DFT results

Q: What does DD-PBE0 give for As substituting for P (next to 4 Ga) in InGa7P8 (I-4m2) (1 in 16)?
A: The theoretical widest band gap in the vicinity of the Fermi level is 1.917 eV and the theoretical E_gap (HOMO-LUMO) is 1.917 eV.

Q: What does GAM give for Hf_{Bi} in monoclinic Ba₂BiSbO₆ (1 in every 4 substituted)?
A: The theoretical widest band gap in the vicinity of the Fermi level is 2.037 eV and the theoretical E_gap (HOMO-LUMO) is 0.000 eV.

Q: What does evGW0@PBEsol give for Se_{S} (next to 1 In, 2 Mg and 1 Sc) in orthorhombic MgScInS₄ (Imma) (1 in every 16 substituted)?
A: The theoretical widest band gap in the vicinity of the Fermi level is 1.966 eV and the theoretical E_gap (HOMO-LUMO) is 1.966 eV.

Q: What does PBEsol give for Li_{Si} in tetragonal tribarium silicate (I4/mcm) (1 in every 4 substituted)?
A: The theoretical widest band gap in the vicinity of the Fermi level is 3.285 eV and the theoretical E_gap (HOMO-LUMO) is 0.000 eV.

Q: What does rev-vdW-DF2 give for orthorhombic magnesium selenate (Pnma)?
A: The theoretical widest band gap in the vicinity of the Fermi level is 3.680 eV and the theoretical E_gap (HOMO-LUMO) is 3.680 eV.

Q: What does HSE06 give for V_{O} (q = 0) (next to 2 Sc) in trigonal Ba₃Sc₂WO₉ (P-3m1) (cell size N_atoms = 30) (remark: doubtful: the moment doesn't fit the electron count, so bands are partly filled on this k-mesh)?
A: The theoretical widest band gap in the vicinity of the Fermi level is 2.354 eV, the theoretical E_gap (HOMO-LUMO) is 0.000 eV, the total spin moment ms of the cell is 1.5 Bohr magnetons and the maximum local spin moment is 0.363 Bohr magnetons.

Task: estimate the HSE06 result for Co substituting for W in wolframite-type MgWO4 (P2/c) (25% Co).
Answer: theoretical widest band gap in the vicinity of the Fermi level 2.423 eV, theoretical E_gap (HOMO-LUMO) 2.423 eV, total spin moment ms of the cell 3 Bohr magnetons and maximum local spin moment 1.072 Bohr magnetons
In the lab, undoped MgWO4 (wolframite, P2/c) shows a band gap of 4.06 eV (direct, optical absorption).

Q: What does DD-PBE0 give for CdP2 (Pna21)?
A: The theoretical widest band gap in the vicinity of the Fermi level is 2.018 eV and the theoretical E_gap (HOMO-LUMO) is 2.018 eV.
As measured, CdP2 (P43212) has a band gap of 2.02 eV (single crystal, 293 K).

Q: What does HSE06@PBE give for Se_{S} (site 1 of 3) in triclinic Mo₄S₃Te₅ (P1) (1 in every 6 substituted)?
A: The theoretical widest band gap in the vicinity of the Fermi level is 0.881 eV and the theoretical E_gap (HOMO-LUMO) is 0.881 eV.

Task: estimate the HSE06 result for V_{Li} (q = 0) in tetragonal KNaLi₂S₂ (P4mm) (cell size N_atoms = 24).
Answer: theoretical widest band gap in the vicinity of the Fermi level 3.246 eV, theoretical E_gap (HOMO-LUMO) 0.204 eV, total spin moment ms of the cell 1 Bohr magnetons and maximum local spin moment 0.300 Bohr magnetons

Q: What does HISS give for ScIn4AlN6 (P3m1)?
A: The theoretical widest band gap in the vicinity of the Fermi level is 2.319 eV and the theoretical E_gap (HOMO-LUMO) is 2.319 eV.

Task: estimate the DD-r2SCANH result for Ge_{In} in monoclinic In₂Al₃P₅ (C2) (1 in every 6 substituted).
Answer: theoretical widest band gap in the vicinity of the Fermi level 1.737 eV, theoretical E_gap (HOMO-LUMO) 0.598 eV, total spin moment ms of the cell 1 Bohr magnetons and maximum local spin moment 0.142 Bohr magnetons